First-principles data

crystal & space group & case & measured & method & remark & result \\
\hline
ZrPd4Pt3 & Immm & - & - & r²SCAN & - & zirconium 4d density of states at the Fermi energy per eV per zirconium atom 0.16; palladium 4d density of states at the Fermi energy per eV per palladium atom 0.72; platinum 5d density of states at the Fermi energy per eV per platinum atom 0.60 \\
Ba$_3$Ca$_2$In$_4$Sr$_2$ & P$\bar{3}$m1, No. 164 & - & - & r²SCAN & - & magnetic moment per atom 0.00 μ_B/atom \\
CoMo$_3$Zr$_2$ & R$\bar{3}$m, No. 166 & - & - & r2SCAN + spin-orbit coupling & - & μ$_{orb}$ of Zr (spins ∥ a) 0.000 μ_B; μ$_{orb}$ of Mo (spins ∥ a) -0.003 μ_B; μ$_{orb}$ of Co (spins ∥ a) 0.085 μ_B \\
AgBaO$_3$Y & P2$_1$/m, No. 11 & 300 K & - & r²SCAN & - & grain-interior phonon thermal conductivity parallel to a at 100 nm grain size 1.9 W m⁻¹ K⁻¹; b-axis κ$_{ph}$ within one 100 nm crystallite 2.8 W m⁻¹ K⁻¹; lattice thermal conductivity along the c axis within a single 100 nm grain 2.0 W m⁻¹ K⁻¹ \\
Ba2RuIrSi2 & P-4m2 & - & - & r2SCAN+rVV10 & - & electric field gradient (EFG) V$_{zz}$ at barium nuclei -7.16 ×10²¹ V/m²; electric field gradient asymmetry η at the barium nucleus 0.03; absolute value of eQV_zz/h at the barium nucleus 40.9 MHz; highest ν$_{NQR}$(Ba) 20.4 MHz; electric field gradient (EFG) V$_{zz}$ at ruthenium nuclei 6.60 ×10²¹ V/m²; electric field gradient asymmetry η at the ruthenium nucleus 0.00 \\
nickel gallium sulfide (NiGa$_2$S$_4$) & C2, No. 5 & - & - & r²SCAN & - & electron effective mass at 4° from the normal to the ab plane 4.7 m₀; electron effective mass at 4° from the a axis 7.3 m₀; electron mass parallel to the b-axis 14 m₀ \\
CaCu$_2$LaSi$_4$ & Amm2, No. 38 & - & - & r²SCAN & - & volume 18.2 Å³ per atom \\
zinc telluride (ZnTe) & P6$_3$mc, No. 186 & zinc interstitial (Zn$_{\mathrm{i}}$) & - & HSE & further charges may be stable & (2+/1+) double donor level above the valence band 0.97 eV; (2+/1+) double donor level below the conduction band 1.36 eV; (1+/0) donor level above the valence band 1.12 eV; donor ionization energy (1+/0) 1.21 eV \\
C$_{12}$H$_{14}$Cl$_2$N$_4$Pd$_2$ & P2$_1$/c, No. 14 & - & - & r2SCAN+rVV10 & - & average electron effective mass 9.90 m₀ \\
As$_2$Pd$_3$S$_8$ & P$\bar{3}$m1, No. 164 & - & - & r2SCAN+rVV10 & - & one-dimensional rms displacement of Pd atoms at 0 K 0.040 Å; one-dimensional rms displacement of As atoms at 0 K 0.044 Å; one-dimensional rms displacement of S atoms at 0 K 0.057 Å \\
S$_5$Sr$_4$Y & I4/m, No. 87 & - & - & r2SCAN+rVV10 & - & unscreened Drude plasma energy 2.83 eV; lowest unscreened intraband plasma energy over electric-field directions 2.69 eV; lowest bulk plasmon energy 1.44 eV; width of the transparency window above the plasmon 2.31 eV; solar absorptance α$_s$ (opaque) 71 %; fraction of daylight transmitted by a 10-nm-thick film 96 % \\
Ca2AuN & Cmcm & holes & - & r2SCAN + spin-orbit coupling & The undoped crystal's own electrons and holes change the coefficient by 10 μV/K or more up to 10²⁰ per cm³ at 300 K, up to 10²⁰ at 600 K and up to 10²¹ at 900 K, and the second set's often at heavier doping and lower temperature too. Those values, of which some even have their sign reversed, hang on the overlap, and on giving electrons and holes the same relaxation time. r2SCAN can close a real gap. HSE06 gives these bands no gap & peak relaxation-time-normalized power factor at 600 K 17 ×10¹⁰ W/(m K² s); peak relaxation-time-normalized power factor at 900 K 9.7 ×10¹⁰ W/(m K² s) \\
ClGa$_4$La$_3$ & I4/mcm, No. 140 & holes in the valence band & - & HSE06 + spin-orbit coupling & - & S at carrier concentration 1e+18 cm⁻³ and T = 600 K -3 μV/K; S at carrier concentration 1e+19 cm⁻³ and T = 600 K -3 μV/K; S at carrier concentration 1e+20 cm⁻³ and T = 600 K -3 μV/K; S at carrier concentration 1e+21 cm⁻³ and T = 600 K -3 μV/K \\
TaNb5Sb2 & P-4m2 & (001) surface, ending in half a plane of Nb over Nb2Sb & - & r²SCAN & - & vacuum work function 3.70 eV \\
AlZn$_3$ & C2/m, No. 12 & - & - & SevenNet-0 (machine-learned potential) & - & lowest optical-branch frequency at the BZ center (negative for an imaginary mode) 64.32 cm^-1 \\
C$_{14}$H$_{16}$MnN$_2$O$_6$ & P2$_1$/c, No. 14 & - & - & r2SCAN+rVV10 & - & energy above the hull (EAH) 142 meV per atom; E$_{coh}$ per atom 4.95 eV per atom; volumetric mass density 1.76 g/cm3 \\
OZnZr$_3$ & Cmcm, No. 63 & - & - & r²SCAN & - & superconducting energy gap 0.20 meV; relative spread of the superconducting gap 30 %; London penetration depth λ$_L$ 70 nm; coherence length ξ 250 nm; renormalized Sommerfeld coefficient γ$_0$(1 + λ$_{ep}$) 11 mJ/(K² mol of formula units); spin-summed density of states at the Fermi energy 0.60 per eV per atom \\
GeLi$_2$O$_4$Rb$_2$ & P$\bar{1}$, No. 2 & - & - & r²SCAN & - & shortest Ge–O bond length 1.74 Å; shortest Li–O bond length 1.86 Å; shortest Rb–O bond length 2.79 Å \\
Cu$_2$HgSiTe$_4$ & I$\bar{4}$2m, No. 121 & - & - & HSE06+D3 & - & volume 26.7 Å³ per atom \\
MgScNO & P4/mmm & +2.4% uniaxial strain along [001] & - & LDA & - & strain energy per atom 5.488 meV per atom; uniaxial stress (+ tensile, − compressive) 7.134 GPa \\
Cu$_3$O$_4$Ti & P2/m, No. 10 & - & - & r2SCAN+U & - & conduction-band density-of-states effective mass 3.0 m₀; CB effective density of states at 300 K 1.3e+20 per cm³; energy separation to the next conduction band of the same spin 0.10 eV; m$_h$ 4.5 m₀; hole density-of-states effective mass 7.3 m₀; 300 K effective density of valence-band states N$_V$ 5e+20 per cm³ \\
RhPd3As2 & Ibam & - & - & r²SCAN & - & optical dielectric constant (real part, 633 nm) -0.11; imaginary part of the dielectric function at 633 nm 17 \\
SbScTe$_3$ & R3m, No. 160 & - & - & r2SCAN+D3 & - & computed difference between the minimum direct gap and the fundamental band gap of the freestanding monolayer 0.02 eV; depth of the highest occupied state below the vacuum level in an isolated layer 5.27 eV; ΔE$_{vac}$ across an isolated layer 1.30 eV; computed band gap shift of the free-standing single layer relative to the bulk 0.46 eV; net magnetic moment per unit area of a freestanding monolayer 0 μB per nm² \\
N$_7$SrZr$_5$ & Cmcm, No. 63 & - & - & r²SCAN & - & elastic modulus c$_{44}$ 113 GPa; elastic modulus c$_{55}$ 90.0 GPa; elastic modulus c$_{66}$ 135 GPa \\
AlFe$_2$Zn & I4/mmm, No. 139 & antiferromagnetic order between adjacent (110) planes & - & BEEF-vdW & - & volume 12.8 Å³ per atom \\
FeSbSe & P2$_1$/c, No. 14 & chlorine atom occupying a selenium lattice site (ClSe), Δμ at the growth limit of lowest defect ΔH$_f$ & - & r2SCAN with HSE06 band edges & - & charge-state +1 formation energy (E$_F$ at the VB maximum) 0.68 eV; charge-state 0 formation energy (E$_F$ at the VB maximum) 1.26 eV; charge-state -1 formation energy (E$_F$ at the VB maximum) 2.54 eV \\
ordered SrIr$_2$Sn$_{1.5}$Ge$_{0.5}$ & P$\bar{4}$m2, No. 115 & 193Ir Mössbauer spectrum & - & r²SCAN & - & ⟨δ⟩ relative to Ir metal -0.13 mm/s \\
MgTiO3 & P-1 & - & MgTiO3 (R-3): highest zone-centre phonon = 714 cm⁻¹ (powder, 293 K, Raman spectroscopy) & r²SCAN & without LO-TO splitting & ω$_{max}$(Γ) 865 cm^-1 \\
I4/mmm TiH2(101) on R-3m CdCl2(0001) & - & - & - & r2SCAN+rVV10 & this method failed a lab check: work of separation & ideal work of separation (W$_{sep}$) 0.244 J m-2 \\
AuGd & Pm$\bar{3}$m, No. 221 & 155Gd Mössbauer spectrum & - & r²SCAN & - & Gd isomer shift relative to the SmPd$_3$ source 0.21 mm/s; gadolinium nuclear quadrupole coupling e²Qq -0.66 mm/s; electric field gradient (EFG) V$_{zz}$ at gadolinium nuclei -1.51 ×10²¹ V/m²; electric field gradient asymmetry η at the gadolinium nucleus 0.00 \\
junction between β-In$_{0.5}$Ga$_{1.5}$O$_3$ and β-Ga$_2$O$_3$, coherently strained to (001)-oriented β-Al$_{0.5}$In$_{0.5}$GaO$_3$ & - & - & - & a dielectric-dependent hybrid + spin-orbit coupling & this method failed a lab check: barrier for holes & VBO (first layer − the second layer) -0.0200 eV \\
Ag$_5$Ca$_6$Si & Cmmm, No. 65 & - & - & r²SCAN & - & electric field gradient (EFG) V$_{zz}$ at silicon nuclei -1.17 ×10²¹ V/m²; electric field gradient asymmetry η at the silicon nucleus 0.40 \\